When MgCdSi2P4 (space group I-4) (-1.2% (001) biaxial strain) is calculated with HISS (remark: without LO-TO splitting), the top zone-centre optical mode is 512 cm⁻¹. We ran DFT (r2SCAN) on Y2BeO4 (space group Pnma) (remark: without LO-TO splitting) and found that its top zone-centre optical mode is 1083 cm⁻¹. We ran DFT (PBEsol) on Sb2GaP3 (space group Immm) (remark: without LO-TO splitting) and found that its top zone-centre optical mode is 252 cm⁻¹. When TiNH (space group F-43m) (cell parameters taken from ZrNH) is calculated with DFT (r2SCAN) (remark: without LO-TO splitting), the top zone-centre optical mode is 850 cm⁻¹. We ran DFT (PBEsol) on LaCo (space group R-3m) (remark: without LO-TO splitting) and found that its top zone-centre optical mode is 262 cm⁻¹. We ran hybrid DFT (HSE06) on CaZr2SO8 (space group Cmmm) (remark: doubtful: two programs disagree under PBEsol; without LO-TO splitting) and found that its top zone-centre optical mode is 867 cm⁻¹. When Ag2SbBS4 (space group Pmn21) is calculated with DFT (r2SCAN) (remark: without LO-TO splitting), the top zone-centre optical mode is 648 cm⁻¹. We ran r²SCAN+rVV10 on MnSn2S3 (space group Pnma) (remark: without LO-TO splitting) and found that its top zone-centre optical mode is 318 cm⁻¹. When AuPdCuSn (space group I-4m2) is calculated with DFT (r2SCAN) (remark: without LO-TO splitting), the top zone-centre optical mode is 162 cm⁻¹. When Cd3ZnO4 (space group P-43m) (-0.5% (110) biaxial strain) is calculated with WC (remark: without LO-TO splitting), the top zone-centre optical mode is 515 cm⁻¹. When Na2AuCuSe2 (space group C2/m) is calculated with r²SCAN+D3(BJ)-ATM (remark: without LO-TO splitting), the top zone-centre optical mode is 327 cm⁻¹. When BiGa2Al3As6 (space group P3m1) (cell parameters taken from InGa2Al3As6) is calculated with PET-OMat-S (machine-learned potential) (remark: without LO-TO splitting), the top zone-centre optical mode is 360 cm⁻¹. When K2RuI6 (space group Fm-3m) is calculated with MACE-MPA-0 (machine-learned potential) (remark: without LO-TO splitting), the top zone-centre optical mode is 145 cm⁻¹. When B2 IrAl (space group Pm-3m) is calculated with MACE-MPA-0 (machine-learned potential) (remark: without LO-TO splitting), the top zone-centre optical mode is 256 cm⁻¹. When SnV2O6 (space group C2/m) is calculated with DFT (r2SCAN) (remark: has imaginary modes; without LO-TO splitting), the top zone-centre optical mode is 744 cm⁻¹. Experimentally, Ti3AlC2 (P63/mmc) has a highest zone-centre phonon of 663 cm⁻¹ (by Raman scattering). When Ti3AlC2 (space group P63/mmc) is calculated with DFT (r2SCAN) (remark: without LO-TO splitting), the top zone-centre optical mode is 673 cm⁻¹. We ran r²SCAN+rVV10 on CH3Cl3Te (space group P2_1/c) (remark: without LO-TO splitting) and found that its top zone-centre optical mode is 3182 cm⁻¹. We ran PET-OMAD-S+D3(BJ) (machine-learned potential) on WMoSe4 (space group Cm) (at p = 4 GPa) (remark: without LO-TO splitting) and found that its top zone-centre optical mode is 353 cm⁻¹. We ran HISS on HgZn5S4Te2 (space group R3) (remark: without LO-TO splitting) and found that its top zone-centre optical mode is 320 cm⁻¹. We ran r²SCAN+U on LaFe12O19 (space group P63/mmc) (remark: has imaginary modes; without LO-TO splitting) and found that its top zone-centre optical mode is 724 cm⁻¹. When In6N5As (space group P31m) is calculated with DFT (r2SCAN) (remark: without LO-TO splitting), the top zone-centre optical mode is 566 cm⁻¹. We ran DFT (PBEsol) on Pt3Cd (space group Pm-3m) (cell parameters taken from Pt3In) (remark: without LO-TO splitting) and found that its top zone-centre optical mode is 188 cm⁻¹. We ran DFT (r2SCAN) on CdRuPdIn (space group F-43m) (cell parameters taken from MgRuPdIn) (remark: without LO-TO splitting) and found that its top zone-centre optical mode is 201 cm⁻¹. Experiment gives InN (F-43m) a highest zone-centre phonon of 457 cm⁻¹ (film, Raman scattering). When wurtzite indium(III) nitride (strained +3% in shear between [1-100] and [0001]) is calculated with DFT (PBEsol) (remark: without LO-TO splitting), the top zone-centre optical mode is 559 cm⁻¹.